vysotskite (PdS) (P42/m), at 600 K by r2SCAN → frequency below which heat is carried (50%) 55 cm-1, frequency below which heat is carried (90%) 111 cm-1
SnCo4U (No. 216) by r2SCAN → calculated band gap 0.00 eV
Zn2MgCa4 (No. 166) by r2SCAN → interband ε2 (3 eV) 6.0, interband ε2 (5 eV) 2.8
InSc2Na3S6 (No. 12) by r2SCAN → mean Bader charge (Na) 0.86 e, mean Bader charge (Sc) 1.90 e, mean Bader charge (In) 1.47 e, mean Bader charge (S) -1.31 e
Zn6CuNiBa2 (No. 225) by r2SCAN → absorption of a small sphere in water (400 to 700 nm) 14 μm²/μm³, absorption of a small sphere in water (700 to 1350 nm) 6.3 μm²/μm³
HfTi3As2P2 (P3m1) by r2SCAN → calculated band gap with spin-orbit coupling 0.00 eV
Fe4BaO7 (No. 176), (0001) surface, terminated by BaO over Fe, from the bulk band edges by r2SCAN+U → surface ionization energy 3.65 eV
iron trigallide (FeGa3) (No. 136) by r2SCAN → bulk over shear modulus 1.57, longitudinal sound speed 5.55 km/s, transverse sound speed 3.26 km/s, mean sound speed 3.61 km/s, Debye temperature 431 K, minimum lattice thermal conductivity 1.1 W/(m K) [observed: Debye temperature = 382 K (single crystal, calorimetric, T^3 term of heat capacity below 3 K)]
dizirconium carbide (Zr2C) (No. 164), at the lattice parameters of Nb2C by PBEsol → lowest optical phonon at the zone centre (negative if imaginary) 208.9 cm⁻¹
CsRb2TlAt4 (R-3m) by r2SCAN+rVV10 → bulk modulus 13 GPa
AgCoF4 (P21/c) by HSE06 → sizes of the largest moments within atomic spheres (Co) 3.13 μB, sizes of the largest moments within atomic spheres (F) 0.15 μB
WCa2SrO6 (No. 146) by r2SCAN → elastic constant (C11) 203 GPa, elastic constant (C12) 99.6 GPa, elastic constant (C13) 69.9 GPa, elastic constant (C33) 141 GPa, elastic constant (C44) 47.2 GPa, elastic constant (C14) 3.1 GPa